{"compound": "triclinic WO3", "system": "start: r²SCAN", "method": "GW (G₀W₀@r²SCAN)", "calculated E_gap [eV]": 3.21, "observed": "band gap 2.6 eV (δ (triclinic), before transition to ε phase near -40 C)"}
{"compound": "Ba2MoN3", "space_group": "P-1", "method": "DFT-r2SCAN", "volume per atom [Å^3/atom]": 19.6}
{"compound": "Cs3RbK2F6", "space_group": "C2/m", "method": "r²SCAN + spin-orbit coupling", "energy separation of the spin-split valence bands [meV]": 0.00, "VB spin-splitting coefficient α [eV Å]": 0.00, "spin splitting of the conduction band [meV]": 0.00, "spin-splitting parameter α of the conduction band [eV Å]": 0.00}
{"compound": "A15 Mo3Al", "space_group": "Pm-3n", "method": "DFT-r2SCAN", "elastic shear modulus [GPa]": 130, "modulus of elasticity [GPa]": 330, "Poisson's ratio": 0.27, "crystallographic density Dx [g/cm³]": 8.64, "bulk modulus (K) [GPa]": 236, "Ranganathan–Ostoja-Starzewski anisotropy index": 0.18, "observed": "density 8.619 g/cm³ (X-ray)"}
{"compound": "Sc2O", "space_group": "P63mc", "method": "r²SCAN+D3(BJ)", "calculated E_gap [eV]": 0.00}
{"compound": "C26H38CuN4O8", "space_group": "P1", "method": "r²SCAN+rVV10", "elastic stiffness constant C45 [GPa]": 1.9, "elastic stiffness constant C46 [GPa]": -0.8, "elastic stiffness constant C56 [GPa]": -0.3}
{"compound": "PbNiF6", "space_group": "R-3", "system": "(01-12) surface", "method": "DFT-r2SCAN", "surface IP [eV]": 8.58}
{"compound": "Rb2O2", "space_group": "Immm", "method": "DFT-r2SCAN", "K0 [GPa]": 30}
{"compound": "BaCaN", "space_group": "R3m", "method": "r²SCAN+rVV10", "abs(CQ) for Ca [MHz]": 1.23, "highest nuclear quadrupole resonance frequency of calcium [MHz]": 0.264, "N-site Vzz [×10²¹ V/m²]": 0.87, "asymmetry parameter of the electric field gradient at N": 0.00, "abs(CQ) for N [MHz]": 0.429, "highest nuclear quadrupole resonance frequency of nitrogen [MHz]": 0.322}
{"compound": "LiNbO3", "space_group": "C2/m", "method": "DFT-HSE06", "calculated direct band gap [eV]": 5.29, "calculated band gap with SOC [eV]": 5.16, "observed": "LiNbO3 (R3c): smallest direct gap 3.8 eV (single crystal, optical absorption); LiNbO3 (ferroelectric, congruent, R3c): optical gap 3.94 eV (UV-VIS absorption)"}
{"compound": "SrPt3Cu2", "space_group": "P6/mmm", "method": "DFT-r2SCAN", "g(EF) [per eV per atom]": 0.45}
{"compound": "DyNiAl4", "space_group": "Cmcm", "method": "DFT-r2SCAN", "Re(ε) at 633 nm": 0.80, "imaginary dielectric function ε2(633 nm)": 24}
{"compound": "Tl2MoO4", "space_group": "C2", "method": "DFT-r2SCAN", "electron polaron level depth (E_CBM − ε_pol) [eV]": 1.69, "stabilization energy due to electron self-trapping [eV]": 0.60}
{"compound": "Lu7TiNb8C16", "space_group": "P-1", "method": "DFT-r2SCAN", "volume per atom [Å^3/atom]": 12.3}
{"compound": "Al5NAs4", "space_group": "Imm2", "system": "on the lattice of Ga5NAs4", "method": "DFT (LDA)", "near-Fermi-level density of states (DOS, window half-width ≈ 0.2 eV) [states/eV per atom]": 0.015}
{"compound": "NiPdAlF6", "space_group": "C2/c", "method": "r²SCAN+U", "maximum sphere-projected spin moment [μ_B]": 1.74, "relative energy of the lowest-lying non-altermagnetic spin structure (lowest altermagnet taken as zero) [meV per magnetic atom]": -74}
{"compound": "SrCa2MgPd", "space_group": "P4/mmm", "method": "DFT-r2SCAN", "g(EF) [per eV per atom]": 0.57}
{"compound": "Rb2KAs(0001)", "space_group": "P63/mmc", "system": "slab thickness = 10.7 Å", "method": "rMS-RPBEl", "calculated minimum direct band gap [eV]": 0.486}
{"compound": "Ca2ZnAs2", "space_group": "Pm", "method": "DFT-HSE06", "calculated direct band gap [eV]": 0.66}
{"compound": "Li2CoSiO4", "space_group": "Pna21", "system": "(210) surface, ending in 2 Li over 2 O, from the bulk band edges", "method": "r²SCAN+U", "surface IP [eV]": 5.37}
{"compound": "AmI3", "space_group": "R-3", "system": "absolute temperature 300 K", "method": "r²SCAN+rVV10", "cubic anharmonic force as a percentage of the harmonic force at classical thermal displacements": 25, "percent 4-phonon contribution to τ⁻¹ of heat-carrying phonons": 21, "percentage contribution of tunneling to thermal conductivity": 17}
{"compound": "YSc2In3Se6", "space_group": "C2/m", "method": "MACE-MPA-0 (machine-learned potential)", "K0 [GPa]": 34}
{"compound": "Pu2AsS", "space_group": "R-3m", "method": "DFT-r2SCAN", "Pu-site μ_spin magnitude (incl. SOC) [μ_B]": 4.64, "As-site μ_spin magnitude (incl. SOC) [μ_B]": 0.14}
{"compound": "Sc7Rh2Se2(010)", "space_group": "Imm2", "system": "slab thickness = 21.0 Å", "method": "DFT-PBEsol", "near-Fermi-level density of states (DOS, window half-width ≈ 0.2 eV) [states/eV per atom]": 0.904}
{"compound": "MgRhIrSi", "space_group": "F-43m", "method": "DFT-HSE06", "calculated E_gap [eV]": 0.00}
{"compound": "Na3Sc3SnSe8", "space_group": "R-3m", "method": "r²SCAN+rVV10", "mean atoms-in-molecules (AIM) basin volume for Na [Å3]": 9.3, "mean atoms-in-molecules (AIM) basin volume for Sc [Å3]": 10.7, "mean atoms-in-molecules (AIM) basin volume for Sn [Å3]": 16.7, "mean atoms-in-molecules (AIM) basin volume for Se [Å3]": 35.5}
{"compound": "Ba2PbIrO6", "space_group": "C2/m", "method": "DFT-r2SCAN", "Ir-site μ_spin magnitude (incl. SOC) [μ_B]": 1.09, "O-site μ_spin magnitude (incl. SOC) [μ_B]": 0.16}
{"compound": "Cs2PtF6", "space_group": "Fm-3m", "method": "DFT-PBEsol", "remark": "without LO-TO splitting", "highest phonon wavenumber at q = 0 (without LO–TO splitting) [cm⁻¹]": 575, "observed": "Cs2PtF6 (P-3m1): highest zone-centre phonon 590.7 cm⁻¹ (low-temperature Raman)"}
{"compound": "Ca2NbVO6", "space_group": "P21/c", "method": "r²SCAN+U", "K0 [GPa]": 177}
{"compound": "NiO2", "space_group": "R-3m", "system": "electrons", "method": "r²SCAN+U + spin-orbit coupling", "Seebeck coefficient at 900 K and a carrier concentration of 1e+18 cm⁻³ [uV/K]": -791, "Seebeck coefficient at 900 K and a carrier concentration of 1e+19 cm⁻³ [uV/K]": -597, "Seebeck coefficient at 900 K and a carrier concentration of 1e+20 cm⁻³ [uV/K]": -400, "Seebeck coefficient at 900 K and a carrier concentration of 1e+21 cm⁻³ [uV/K]": -212}
{"compound": "WRuZn", "space_group": "P4/nmm", "method": "DFT-r2SCAN", "g(EF) [per eV per atom]": 0.27}
{"compound": "YTi2O5", "space_group": "Pmmn", "system": "(010) surface, ending in O over Ti", "method": "DFT-r2SCAN", "Δz of surface O (positive away from the slab center) [Å]": 0.11}